First-principles data

HISS predicts that W5Mo4 (space group I4/mmm) has an average volume per atom of 15.6 Å^3/atom.

r2SCAN+rVV10 gives Al2PSbO8 (space group Cmmm) an average volume per atom of 9.0 Å^3/atom.

HSE06 hybrid DFT predicts that MnAg3S4 (space group I-42m) has an average volume per atom of 22.3 Å^3/atom.

r2SCAN meta-GGA gives CsHgAsO4 (space group P-1) an average volume per atom of 19.7 Å^3/atom.

DFT (PBEsol) gives CsAcF4 (space group P4/mmm) (uniaxial strain ∥ [001]: +2%) an average volume per atom of 20.7 Å^3/atom.

r2SCAN+D3(BJ) predicts that MgCu2InGaS5 (space group Cm) has an average volume per atom of 20.1 Å^3/atom.

r2SCAN+SOC predicts that Ta3ZrVN5 (space group P3m1) has an average volume per atom of 10.6 Å^3/atom.

r2SCAN meta-GGA gives FePt3 (space group Pmmn) an average volume per atom of 14.7 Å^3/atom. In the lab, FePt3 (Pm-3m) shows a volume of 14.42 Å³/atom (diffraction).